[DFT (r2SCAN)] NbOsAs (F-43m): volume = 17.9 Å³ per atom
[hybrid DFT (HSE06)] Pt2Cu3 (R-3m): volume = 13.4 Å³ per atom
[PET-MAD-S 1.6 (machine-learned potential)] Mg4LaGa3 (P4/mmm): volume = 22.5 Å³ per atom
[DFT (r2SCAN)] NaLaOsH6 (F-43m): volume = 10.9 Å³ per atom
[DFT-PBEsol] SrRu2O6 (P-31m): volume = 13.5 Å³ per atom
[SG4] NaSr4B3N6 (Im-3m): volume = 15.0 Å³ per atom [measured: volume = 15.48 Å³/atom (diffraction)]
[DFT (r2SCAN)] BaCuSeF (P4/nmm): volume = 20.4 Å³ per atom
[DFT (r2SCAN)] Ca5N2S2 (C2/m): volume = 20.6 Å³ per atom
[DFT-PBEsol] Zr3TaC2N2 (R-3m), +1% biaxial strain in the (0001) plane: volume = 12.0 Å³ per atom
[DFT (r2SCAN)] AgZr6Al (P4/mmm): volume = 21.1 Å³ per atom
[DFT (r2SCAN)] EuNiH3 (Pm-3m): volume = 9.4 Å³ per atom
[DFT (r2SCAN)] Tm2ReB6 (Pbam): volume = 10.5 Å³ per atom
[DFT-PBEsol] Mo2O3 (R-3c): volume = 10.3 Å³ per atom
[DFT (r2SCAN)] Mg4P6As12S (I-43m): volume = 26.0 Å³ per atom
[DFT (r2SCAN)] Cr3Si-type V3As: volume = 13.0 Å³ per atom
[DFT (r2SCAN)] Sr2Au3Zn4Ga (P-4m2): volume = 21.0 Å³ per atom